Simulation summary

- WPd2 (No. 71): PBEsol+DMFT γ 3.882 mJ/(mol K²)
- Ca2CrN2 (No. 12): PBEsol+DMFT γ 6.880 mJ/(mol K²)
- Hf5Fe4Al (No. 123): PBEsol+DMFT γ 30.31 mJ/(mol K²)
- Mo2VSe6 (Cm), sheet, 1 layer: PBEsol+DMFT γ 41.706 mJ/(mol K²)
- MoGe2C3 (No. 156), in the unit cell of MoSi2C3: PBEsol+DMFT γ 2.814 mJ/(mol K²)
- dicobalt silicide (Co2Si) (No. 62): PBEsol+DMFT γ 14.226 mJ/(mol K²)
- CoZn6Pd (No. 123), under an applied pressure of 5 GPa: PBEsol+DMFT γ 11.456 mJ/(mol K²)
- TaCoGa2 (No. 63): PBEsol+DMFT γ 4.744 mJ/(mol K²)
- TaVGa (No. 74): PBEsol+DMFT γ 6.552 mJ/(mol K²)
- LaTiPt2Ge2 (P-3m1): PBEsol+DMFT γ 9.054 mJ/(mol K²)
- CoRhAs2 (No. 26): PBEsol+DMFT γ 4.960 mJ/(mol K²)
- Fe7GaAl4 (No. 164): PBEsol+DMFT γ 80.56 mJ/(mol K²)
- TiHfSSe3 (P3m1): PBEsol+DMFT γ 0.876 mJ/(mol K²)
- Ni2Al (No. 140): PBEsol+DMFT γ 6.021 mJ/(mol K²)
- Y3Rh2PdIn3 (No. 189): PBEsol+DMFT γ 11.511 mJ/(mol K²)
- ZrCoSi (No. 62): PBEsol+DMFT γ 5.658 mJ/(mol K²)
- Ni2Ga2Sn (No. 164), biaxial ε_∥ = -3%, (0001) plane: PBEsol+DMFT γ 3.150 mJ/(mol K²)
- ruthenium(IV) oxide (RuO2) (No. 136): PBEsol+DMFT γ 14.049 mJ/(mol K²) [lab value: Sommerfeld coefficient = 5.13 mJ/(mol K²) (from 1.1 to 10 K, from the heat capacity, on a single crystal)]
- Cr5Ga2C3 (R-3m): PBEsol+DMFT γ 32.11 mJ/(mol K²)
- half-Heusler ZrNiBi: PBEsol+DMFT γ 4.956 mJ/(mol K²)
- Rh7Ni2 (No. 162): PBEsol+DMFT γ 53.874 mJ/(mol K²)
- Ru2Ga3 (I4/mmm), +0.75% uniaxial strain along [100]: PBEsol+DMFT γ 4.520 mJ/(mol K²)
- VSnS3Se (No. 46), +2% (001) biaxial strain, out-of-plane dimension fixed: PBEsol+DMFT γ 25.620 mJ/(mol K²)
- Ta2Pd (Fmmm): PBEsol+DMFT γ 5.289 mJ/(mol K²)
- SrOsFeS6 (No. 162): PBEsol+DMFT γ 19.647 mJ/(mol K²)
- Ti5MoFe6 (No. 71), +1.2% axial strain in the [100] direction: PBEsol+DMFT γ 39.48 mJ/(mol K²)
- SrCaNb2O6 (No. 123), superlattice period 1 + 1: PBEsol+DMFT γ 8.39 mJ/(mol K²)
- FeRu3 (I4/mmm): PBEsol+DMFT (remark: not the ground state) γ 22.568 mJ/(mol K²)
- Zr2Ti2PbSn (No. 107): PBEsol+DMFT γ 21.588 mJ/(mol K²)
- Co3AgNi4 (No. 123): PBEsol+DMFT γ 201.04 mJ/(mol K²)
- ZnNi3 (I4/mmm), on the lattice of NbNi3: PBEsol+DMFT γ 33.544 mJ/(mol K²)
- L12 TiAl3 (Pm-3m), -3% uniaxial strain along [110]: PBEsol+DMFT γ 5.880 mJ/(mol K²)